First-principles data

At the r2SCAN level, tetragonal Hg2BaNa6 in P4/mmm shows a formation energy of -0.18 eV/atom. According to r2SCAN, tetragonal Zn3TcZr4 in P4/mmm has a formation energy of -0.38 eV/atom. At the SevenNet-0 (machine-learned potential) level, Pt2Cu3Au3 in Pm (Pm order with 43% unlike pairs) shows a formation energy of -0.01 eV/atom. According to r2SCAN, orthorhombic Ni2BaAs4 in Fddd has a formation energy of -0.56 eV/atom. At the r²SCAN+D4 level, γ-tungsten oxide (W18O49) shows a formation energy of -2.32 eV/atom. As measured, W18O49 (P2/m) has a formation enthalpy of -13800 kJ/mol (monoclinic). According to r2SCAN, alpha-HgNa has a formation energy of -0.27 eV/atom. Measurements on it find a formation enthalpy of -47.3 kJ/mol, or -0.245 eV/atom (powder, 291 K, calorimetry). At the r2SCAN level, tetragonal Zn4Cu4Pd in I4/mmm shows a formation energy of -0.18 eV/atom. According to r2SCAN, monoclinic Zn11IrHf in C2/m has a formation energy of -0.17 eV/atom.